First-principles data

Within PBEsol+DMFT at 600 K, paramagnetic, tetragonal BiCoO3 [P4mm] (double counting: following, kelvin: 600) is found to have a paramagnetic bandgap Eg calculated with DMFT of 1.8 eV, a largest persistent on-site moment along one axis in the paramagnetic DMFT solution of 3.7 μB and a largest instantaneous local magnetic moment along one axis from DMFT of 3.70 μB. Experiment gives BiCoO3 (tetragonal perovskite, P4mm) a band gap of 1.7 eV (powder, soft X-ray emission and absorption).

monoclinic Mn₅O₉ (manganese oxide) [P2/m] (double counting: following, kelvin: 600) was studied in PBEsol+DMFT at 600 K, paramagnetic, where its paramagnetic bandgap Eg calculated with DMFT equals 1.1 eV, its largest persistent on-site moment along one axis in the paramagnetic DMFT solution equals 3.8 μB and its largest instantaneous local magnetic moment along one axis from DMFT equals 3.93 μB.

Within PBEsol+DMFT at 600 K, paramagnetic, tetragonal Co₂SiO₄ [I4̄2d] (double counting: following, kelvin: 600) is found to have a paramagnetic bandgap Eg calculated with DMFT of 4.7 eV, a largest persistent on-site moment along one axis in the paramagnetic DMFT solution of 2.9 μB and a largest instantaneous local magnetic moment along one axis from DMFT of 2.90 μB.

MnTiBr5 [C2/m] (double counting: following, kelvin: 600) was studied in PBEsol+DMFT at 600 K, paramagnetic, where its paramagnetic bandgap Eg calculated with DMFT equals 0.5 eV and its largest persistent on-site moment along one axis in the paramagnetic DMFT solution equals 4.8 μB.

monoclinic Li₂CrO₃ (lithium chromium oxide) [C2/c] (double counting: following, kelvin: 600) was studied in PBEsol+DMFT at 600 K, paramagnetic, where its paramagnetic bandgap Eg calculated with DMFT equals 1.2 eV, its largest persistent on-site moment along one axis in the paramagnetic DMFT solution equals 1.9 μB and its largest instantaneous local magnetic moment along one axis from DMFT equals 2.31 μB.

Ba2MnNbO6 [I4/mmm] (double counting: following, kelvin: 600) was studied in PBEsol+DMFT at 600 K, paramagnetic, where its paramagnetic bandgap Eg calculated with DMFT equals 1.8 eV, its largest persistent on-site moment along one axis in the paramagnetic DMFT solution equals 3.9 μB and its largest instantaneous local magnetic moment along one axis from DMFT equals 3.97 μB.

TlVCl3 [P63/mmc] (double counting: following, kelvin: 600) was studied in PBEsol+DMFT at 600 K, paramagnetic, where its paramagnetic bandgap Eg calculated with DMFT equals 2.3 eV, its largest persistent on-site moment along one axis in the paramagnetic DMFT solution equals 2.9 μB and its largest instantaneous local magnetic moment along one axis from DMFT equals 3.01 μB.

Within PBEsol+DMFT at 600 K, paramagnetic, alpha-Sr₂CrO₄ (double counting: following, kelvin: 600) is found to have a paramagnetic bandgap Eg calculated with DMFT of 0.0 eV, a DMFT mass enhancement of 4.0, a Sommerfeld coefficient γ per formula unit from DMFT of 103.2 mJ/(mol K²), a largest persistent on-site moment along one axis in the paramagnetic DMFT solution of 1.9 μB and a largest instantaneous local magnetic moment along one axis from DMFT of 2.33 μB. Measurements on Sr2CrO4 (I4/mmm) find a band gap of 0.3 eV (film, in-plane optical conductivity).

Within PBEsol+DMFT at 600 K, paramagnetic, orthorhombic VBr₄ (vanadium bromide) [Cmmm] (double counting: following, kelvin: 600) is found to have a paramagnetic bandgap Eg calculated with DMFT of 0.0 eV, a DMFT mass enhancement of 3.4, a Sommerfeld coefficient γ per formula unit from DMFT of 60.8 mJ/(mol K²), a largest persistent on-site moment along one axis in the paramagnetic DMFT solution of 1.2 μB and a largest instantaneous local magnetic moment along one axis from DMFT of 1.85 μB.

monoclinic Sr₂NiTaO₆ (strontium nickel tantalum oxide) [C2/c] (double counting: following, kelvin: 600) was studied in PBEsol+DMFT at 600 K, paramagnetic, where its paramagnetic bandgap Eg calculated with DMFT equals 0.0 eV, its largest persistent on-site moment along one axis in the paramagnetic DMFT solution equals 1.0 μB and its largest instantaneous local magnetic moment along one axis from DMFT equals 1.36 μB.

trigonal MnTiBr₄ (manganese titanium bromide) [P3̄m1] (double counting: following, kelvin: 600) was studied in PBEsol+DMFT at 600 K, paramagnetic, where its paramagnetic bandgap Eg calculated with DMFT equals 1.3 eV, its largest persistent on-site moment along one axis in the paramagnetic DMFT solution equals 4.9 μB and its largest instantaneous local magnetic moment along one axis from DMFT equals 4.88 μB.

Within PBEsol+DMFT at 600 K, paramagnetic, tetragonal CoB₂O₄ [I4̄] (double counting: following, kelvin: 600) is found to have a paramagnetic bandgap Eg calculated with DMFT of 5.3 eV, a largest persistent on-site moment along one axis in the paramagnetic DMFT solution of 2.9 μB and a largest instantaneous local magnetic moment along one axis from DMFT of 2.90 μB.

Within PBEsol+DMFT at 600 K, paramagnetic, spinel ZnV₂O₄ (double counting: following, kelvin: 600) is found to have a paramagnetic bandgap Eg calculated with DMFT of 0.4 eV, a largest persistent on-site moment along one axis in the paramagnetic DMFT solution of 1.9 μB and a largest instantaneous local magnetic moment along one axis from DMFT of 2.14 μB.

MnCl2 [I-42d] (double counting: following, kelvin: 600) was studied in PBEsol+DMFT at 600 K, paramagnetic, where its paramagnetic bandgap Eg calculated with DMFT equals 5.1 eV, its largest persistent on-site moment along one axis in the paramagnetic DMFT solution equals 4.9 μB and its largest instantaneous local magnetic moment along one axis from DMFT equals 4.87 μB.

monoclinic Ba₂CoMnO₆ (barium cobalt manganese oxide) [C2/m] (double counting: following, kelvin: 600) was studied in PBEsol+DMFT at 600 K, paramagnetic, where its paramagnetic bandgap Eg calculated with DMFT equals 0.4 eV, its largest persistent on-site moment along one axis in the paramagnetic DMFT solution equals 2.9 μB and its largest instantaneous local magnetic moment along one axis from DMFT equals 3.09 μB.